We ran LDA on Al2GaP3 [P3m1, no. 156] (-1.6% biaxial strain in the (0001) plane) and found that its static k value is 11.0.

When SrLiAs [P63/mmc, no. 194] is calculated with r2SCAN+rVV10, the static k value is 19.6.

When chalcopyrite copper aluminum selenide is calculated with r²SCAN, the static k value is 8.9. In the lab, it shows a static permittivity of 8.28 (in the basal plane, polarised infrared reflectivity).

When GaAlO3 [R3c, no. 161] (+2% biaxial strain in the (11-20) plane, other dimensions held) is calculated with GGA-PBEsol, the static k value is 14.1.

When CaBa2TeO6 [I4/m, no. 87] is calculated with LDA, the static k value is 17.2.

When H4NF [P63mc, no. 186] (+0.5% biaxial strain in the (0001) plane) is calculated with r²SCAN, the static k value is 4.1.

When sodium fluoride (NaF) [P42/m, no. 84] is calculated with r2SCAN+rVV10, the static k value is 3.9. As measured, NaF (Fm-3m) has a static permittivity of 5 (298 K).

When tetragonal BiOCl [P4/nmm] (+2% uniaxial strain along [001]) is calculated with PBE+D3(BJ), the static k value is 39.6.